{"formula": "Zr3Pt4As4", "sg": "I-42m", "case": "on the lattice of Zr3Pt4Sb4", "xc": "HISS", "calculated smallest valence-to-conduction band gap at the same k-point [eV]": 0.931, "directional harmonic mean hole mass ⟨1/m_h*⟩⁻¹ [m₀]": 0.269}
{"formula": "cubic CaF2", "xc": "LDA", "calculated smallest valence-to-conduction band gap at the same k-point [eV]": 7.144, "measured": "smallest direct gap = 12.1 eV (far-UV reflectance)"}
{"formula": "ordered Cs0.5Rb0.5BrF", "sg": "I4mm, #107", "case": "under 2 GPa pressure", "xc": "HSE06", "calculated smallest valence-to-conduction band gap at the same k-point [eV]": 3.930}
{"formula": "HgAl2Se4", "sg": "P-42m", "xc": "mBEEF", "calculated smallest valence-to-conduction band gap at the same k-point [eV]": 1.496}
{"formula": "AlB2As3", "sg": "I-4m2, #119", "xc": "SCAN0", "calculated smallest valence-to-conduction band gap at the same k-point [eV]": 2.219}
{"formula": "Mg4HgSTe4", "sg": "R3m", "xc": "PBEsol", "calculated smallest valence-to-conduction band gap at the same k-point [eV]": 0.689}
{"formula": "ordered Ga0.25Al0.75P0.5Sb0.5", "sg": "Cm, #8", "case": "(010) surface plane, thickness t = 4.1 Å", "xc": "TM", "calculated smallest valence-to-conduction band gap at the same k-point [eV]": 1.961}
{"formula": "Pt2TiS3Se3", "sg": "P3m1, #156", "xc": "HISS", "calculated smallest valence-to-conduction band gap at the same k-point [eV]": 1.235}